We ran r2SCAN on AlTi4N3 MAX phase and found that its electron phonon coupling lambda is 0.12, its three lowest branches share of lambda is 10 %, its superconducting temperature is 0.00 K, its superconducting temperature anisotropic is 0.00 K, its Sommerfeld coefficient with phonon enhancement is 2.8 mJ/(K² mol of formula units) and its states of both spins at Fermi level is 0.13 per eV per atom. Measurements on AlTi4N3 (P63/mmc) find a Sommerfeld coefficient of 8.08 mJ/(mol K²).

When monoclinic IrTe2 (space group C2/m) is calculated with r2SCAN, the electron phonon coupling lambda is 0.11, the three lowest branches share of lambda is 20 %, the superconducting temperature is 0.00 K, the superconducting temperature anisotropic is 0.00 K, the Sommerfeld coefficient with phonon enhancement is 1.3 mJ/(K² mol of formula units) and the states of both spins at Fermi level is 0.17 per eV per atom. Measurements on IrTe2 (C2/m) find a Sommerfeld coefficient of 1.8 mJ/(mol K²) (at low temperatures, from the heat capacity, on a polycrystal).

We ran r2SCAN on Pd2Si (space group Pnma) and found that its electron phonon coupling lambda is 0.32, its three lowest branches share of lambda is 36 %, its superconducting temperature is 0.00 K, its superconducting temperature anisotropic is 0.11 K, its Sommerfeld coefficient with phonon enhancement is 1.7 mJ/(K² mol of formula units) and its states of both spins at Fermi level is 0.18 per eV per atom. Measurements on Pd2Si (P-62m) find a Sommerfeld coefficient of 1.659 mJ/(mol K²) (low-temperature specific heat).

When γ-TiCu (space group P4/nmm) is calculated with r2SCAN, the electron phonon coupling lambda is 0.31, the three lowest branches share of lambda is 36 %, the superconducting temperature is 0.00 K, the superconducting temperature anisotropic is 0.00 K, the Sommerfeld coefficient with phonon enhancement is 3.7 mJ/(K² mol of formula units) and the states of both spins at Fermi level is 0.60 per eV per atom. As measured, Cu0.5Ti0.5 (alloy, amorphous) has a Sommerfeld coefficient of 4.24 mJ/(mol K²) (melt-spun ribbon, pulse calorimetry).

When hexagonal Ni3Sn is calculated with r2SCAN, the electron phonon coupling lambda is 0.16, the three lowest branches share of lambda is 19 %, the superconducting temperature is 0.00 K, the superconducting temperature anisotropic is 0.00 K, the Sommerfeld coefficient with phonon enhancement is 5.8 mJ/(K² mol of formula units) and the states of both spins at Fermi level is 0.53 per eV per atom. As measured, it has a Sommerfeld coefficient of 9 mJ/(mol K²) (from the heat capacity, on a polycrystal).

When A15 Cr is calculated with r2SCAN, the electron phonon coupling lambda is 0.28, the three lowest branches share of lambda is 12 %, the superconducting temperature is 0.00 K, the superconducting temperature anisotropic is 0.00 K, the Sommerfeld coefficient with phonon enhancement is 1.3 mJ/(K² mol of formula units) and the states of both spins at Fermi level is 0.43 per eV per atom. Experiment gives Cr (Im-3m) an electron–phonon coupling constant of 0.13 (femtosecond pump-probe reflectivity). Experiment gives Cr (bcc, Im-3m) a Sommerfeld coefficient of 1.4 mJ/(mol K²). Experiment gives Cr (phase not stated) a superconducting temperature of 1.5 K (approximate, thin film; bulk not superconducting).

When cubic W (space group Pm-3n) is calculated with r2SCAN, the electron phonon coupling lambda is 0.23, the three lowest branches share of lambda is 12 %, the superconducting temperature is 0.00 K, the superconducting temperature anisotropic is 0.00 K, the Sommerfeld coefficient with phonon enhancement is 0.79 mJ/(K² mol of formula units) and the states of both spins at Fermi level is 0.27 per eV per atom. Experimentally, it has a superconducting temperature of 3.1 K (β). Experimentally, W (Im-3m) has an electron–phonon coupling constant of 0.28 (by McMillan's formula). Experimentally, W (bcc, Im-3m) has a Sommerfeld coefficient of 0.9 mJ/(mol K²).

When cubic La6Ni6P17 (space group I-43m) is calculated with r2SCAN, the electron phonon coupling lambda is 0.21, the three lowest branches share of lambda is 9 %, the superconducting temperature is 0.00 K, the superconducting temperature anisotropic is 0.00 K, the Sommerfeld coefficient with phonon enhancement is 18 mJ/(K² mol of formula units) and the states of both spins at Fermi level is 0.22 per eV per atom. When it is measured, the Sommerfeld coefficient is 45 mJ/(mol K²) (polycrystal, adiabatic calorimetry).

When 4H-Ag (space group P63/mmc) is calculated with r2SCAN, the electron phonon coupling lambda is 0.15, the three lowest branches share of lambda is 25 %, the superconducting temperature is 0.00 K, the superconducting temperature anisotropic is 0.00 K, the Sommerfeld coefficient with phonon enhancement is 0.72 mJ/(K² mol of formula units) and the states of both spins at Fermi level is 0.27 per eV per atom. As measured, Ag (Fm-3m) has an electron–phonon coupling constant of 0.1 (empirical, from tunnelling, Tc and specific heat) and a Sommerfeld coefficient of 0.66 mJ/(mol K²) (low-temperature calorimetry).

We ran r2SCAN on cubic NaAg2 (space group Fd-3m) and found that its electron phonon coupling lambda is 0.21, its three lowest branches share of lambda is 37 %, its superconducting temperature is 0.00 K, its superconducting temperature anisotropic is 0.00 K, its Sommerfeld coefficient with phonon enhancement is 2.3 mJ/(K² mol of formula units) and its states of both spins at Fermi level is 0.27 per eV per atom. In experiments on it, the Sommerfeld coefficient is 2.7 mJ/(mol K²) (corrected for about 5 wt% of silver impurity, from the low-temperature heat capacity, on a polycrystal).

When fcc Ce is calculated with PBEsol+SOC, the electron phonon coupling lambda is 0.28, the superconducting temperature is 0.00 K, the superconducting temperature anisotropic is 0.00 K, the Sommerfeld coefficient with phonon enhancement is 5.9 mJ/(K² mol of formula units), the states of both spins at Fermi level is 1.95 per eV per atom and the plasma energy is 4.7 eV. Experimentally, Ce (alpha, Fm-3m) has a Sommerfeld coefficient of 12.8 mJ/(mol K²) (low-temperature heat capacity).

We ran r2SCAN on CsCl-type ScPd and found that its electron phonon coupling lambda is 0.35, its three lowest branches share of lambda is 69 %, its superconducting temperature is 0.00 K, its superconducting temperature anisotropic is 0.00 K, its Sommerfeld coefficient with phonon enhancement is 3.8 mJ/(K² mol of formula units) and its states of both spins at Fermi level is 0.60 per eV per atom. Experimentally, ScPd (Pm-3m) has a Sommerfeld coefficient of 3.68 mJ/(mol K²) (CsCl type).

We ran r2SCAN on Sc3NiC4 (space group Immm) and found that its electron phonon coupling lambda is 0.27, its three lowest branches share of lambda is 16 %, its superconducting temperature is 0.00 K, its superconducting temperature anisotropic is 0.00 K, its Sommerfeld coefficient with phonon enhancement is 5.2 mJ/(K² mol of formula units) and its states of both spins at Fermi level is 0.22 per eV per atom. Experimentally, it has a Sommerfeld coefficient of 7.704 mJ/(mol K²) (specific heat).

We ran r2SCAN on B2 FeSi and found that its electron phonon coupling lambda is 0.06, its three lowest branches share of lambda is 85 %, its superconducting temperature is 0.00 K, its superconducting temperature anisotropic is 0.00 K, its Sommerfeld coefficient with phonon enhancement is 0.27 mJ/(K² mol of formula units) and its states of both spins at Fermi level is 0.05 per eV per atom. Experimentally, FeSi (cubic, P213) has a Sommerfeld coefficient of 5.1 mJ/(mol K²) (linear term below 0.1 K, from defect-induced carriers).

We ran PBEsol+SOC on tetragonal LaAuAl3 (space group I4mm) and found that its electron phonon coupling lambda is 0.20, its three lowest branches share of lambda is 33 %, its superconducting temperature is 0.00 K, its superconducting temperature anisotropic is 0.00 K, its Sommerfeld coefficient with phonon enhancement is 3.5 mJ/(K² mol of formula units) and its states of both spins at Fermi level is 0.24 per eV per atom. Measurements on it find a Sommerfeld coefficient of 3.24 mJ/(mol K²) (from the heat capacity, on a polycrystal).

When Hf2InC MAX phase (space group P63/mmc) is calculated with r2SCAN, the electron phonon coupling lambda is 0.17, the three lowest branches share of lambda is 14 %, the superconducting temperature is 0.00 K, the superconducting temperature anisotropic is 0.00 K, the Sommerfeld coefficient with phonon enhancement is 2.6 mJ/(K² mol of formula units) and the states of both spins at Fermi level is 0.24 per eV per atom. Measurements on it find a Sommerfeld coefficient of 3.4 mJ/(mol K²) (211 MAX phase, low-temperature heat capacity).

We ran PBEsol+SOC on pyrite-type PtBi2 and found that its electron phonon coupling lambda is 0.14, its three lowest branches share of lambda is 18 %, its superconducting temperature is 0.00 K, its superconducting temperature anisotropic is 0.00 K, its Sommerfeld coefficient with phonon enhancement is 1.5 mJ/(K² mol of formula units) and its states of both spins at Fermi level is 0.19 per eV per atom. When it is measured, the superconducting temperature is 0.15 K (β) and the Sommerfeld coefficient is 2.001 mJ/(mol K²) (by relaxation calorimetry, on a single crystal).

When tetragonal SrRu2As2 (space group I4/mmm) is calculated with r2SCAN, the electron phonon coupling lambda is 0.34, the three lowest branches share of lambda is 57 %, the superconducting temperature is 0.00 K, the superconducting temperature anisotropic is 0.13 K, the Sommerfeld coefficient with phonon enhancement is 5.1 mJ/(K² mol of formula units) and the states of both spins at Fermi level is 0.32 per eV per atom. Experimentally, it has a Sommerfeld coefficient of 4.1 mJ/(mol K²) (below 8 K, from the heat capacity, on a polycrystal).

When WC-type MoC is calculated with r2SCAN, the electron phonon coupling lambda is 0.18, the three lowest branches share of lambda is 50 %, the superconducting temperature is 0.00 K, the superconducting temperature anisotropic is 0.00 K, the Sommerfeld coefficient with phonon enhancement is 1.1 mJ/(K² mol of formula units) and the states of both spins at Fermi level is 0.19 per eV per atom. In experiments on MoC (NaCl type, Fm-3m), the superconducting temperature is 14.3 K (metastable, splat-cooled). In experiments on MoC (phase not stated), the electron–phonon coupling constant is 0.67 and the Sommerfeld coefficient is 4.4 mJ/(mol K²) (nearly stoichiometric, composition closest to 1:1).

We ran r2SCAN on Ti2AlC MAX phase and found that its electron phonon coupling lambda is 0.16, its three lowest branches share of lambda is 14 %, its superconducting temperature is 0.00 K, its superconducting temperature anisotropic is 0.00 K, its Sommerfeld coefficient with phonon enhancement is 3.3 mJ/(K² mol of formula units) and its states of both spins at Fermi level is 0.30 per eV per atom. Measurements on it find a Sommerfeld coefficient of 4.6 mJ/(mol K²) (MAX phase, low-temperature heat capacity).